{"formula": "Sr5ZrTi4O15", "sg": "R-3m", "expt.": "SrTi0.8Zr0.2O3 (alloy, Pm-3m): band gap 3.19 eV (nanostructure, UV-visible absorption onset)", "xc": "DFT-HSE06", "calculated band gap [eV]": 3.5}
{"formula": "W2OF8", "sg": "P1", "xc": "r2SCAN+U+rVV10 and HSE06", "maximum longitudinal piezoelectric coefficient e33* [C m⁻²]": 0.10, "max. longitudinal piezo coefficient d [pC/N]": 4.3, "maximum shear piezoelectric coefficient d [pC/N]": 12.1, "hydrostatic piezoelectric strain coefficient (magnitude) [pC/N]": 1.3, "maximum g33 over all directions [mV m/N]": 82.1, "square of the maximum thickness-mode electromechanical coupling factor [%]": 0.3}
{"formula": "Sc3RuGa2Al3", "sg": "No. 189", "xc": "DFT-HSE06", "calculated band gap [eV]": 0.0}
{"formula": "LiLaSe2", "sg": "R-3m", "case": "(0001) surface", "xc": "DFT-r2SCAN", "surface energy per unit area [J m⁻²]": 0.3}